Calculated properties

Cs5CuNi2Al2O10 (P1) by r²SCAN+U => bulk modulus B0 34 GPa
cerium(III) vanadate (I4_1/amd, #141) by optB86b-vdW => bulk modulus B0 116 GPa; vs expt.: bulk modulus 125 GPa (zircon, powder, 300 K, high-pressure synchrotron XRD)
Ta4BeAl (P4/mcc) by r²SCAN => bulk modulus B0 193 GPa
Mn6SiPo4 (I4/mmm) by r²SCAN+rVV10 => bulk modulus B0 24 GPa
Zn7Be7Se10S4 (Fdd2) by r²SCAN => bulk modulus B0 76 GPa
potassium beryllium phosphate (Pna2_1, #33) by r²SCAN => bulk modulus B0 62 GPa
AgCaAs (P-6m2, #187) by r²SCAN => bulk modulus B0 60 GPa
Bi2In (P-3m1, #164) by r²SCAN+rVV10 => bulk modulus B0 48 GPa
ZnNiCoGe (F-43m, #216) by r²SCAN => bulk modulus B0 169 GPa
CoNbTaSi2 (Imm2, #44) by GGA-PBEsol (remark: doubtful: it relaxed to a cell whose proportions differ from the given one's by over 8%) => bulk modulus B0 230 GPa
Ba3Lu2O5Te (P4/mmm) by r²SCAN => bulk modulus B0 76 GPa
GaMgDy (P-62m, #189) by r²SCAN => bulk modulus B0 66 GPa
yttrium sulphate (R-3c, #167) by r²SCAN => bulk modulus B0 49 GPa
CoTeBr (P3m1, #156) by vdW-DF2 => bulk modulus B0 27 GPa
Ti2GeSi3 (Amm2, #38) by r²SCAN => bulk modulus B0 130 GPa
GaZrMg2 (P4/mmm, #123) by r²SCAN => bulk modulus B0 76 GPa
PdPt3Y4 (P4/mmm, #123) by GGA-PBEsol => bulk modulus B0 117 GPa
bixbyite In2O3 (Ia-3) by HSE => bulk modulus B0 171 GPa; vs expt.: bulk modulus 178.9 GPa (cubic)
Hf2MoIn (P4/mmm) by r²SCAN => bulk modulus B0 132 GPa
skutterudite Ir2Sn3Te3 by r²SCAN => bulk modulus B0 93 GPa
Cu2Nd4O7 (C2/m, #12) by r²SCAN => bulk modulus B0 126 GPa
TaNbW4 (C2/m) by r²SCAN => bulk modulus B0 273 GPa
half-Heusler NiLuSb by r²SCAN => bulk modulus B0 106 GPa
Pt2La2SbP (P3m1, #156) by r²SCAN => bulk modulus B0 104 GPa
Sc2CoS4 (Fd-3m, #227) by r²SCAN => bulk modulus B0 81 GPa
BaSrMgS2I2 (Cmmm) by PET-OMat-S (machine-learned potential) => bulk modulus B0 31 GPa
Ga3Pt4NiLa2 (P-4m2, #115) by r²SCAN => bulk modulus B0 136 GPa
Ti7Sc8N14 (C2/m, #12) by r²SCAN => bulk modulus B0 226 GPa
Cd6Mg2S5Se3 (P3m1, #156) by PET-OMat-S (machine-learned potential) => bulk modulus B0 50 GPa
Zn2Au6Ag (C2/m, #12) by r²SCAN => bulk modulus B0 132 GPa
RaCN2 (I4/mcm, #140) by r²SCAN => bulk modulus B0 58 GPa
ScNaRb2Sb2 (Ibam, #72) by r²SCAN+rVV10 => bulk modulus B0 22 GPa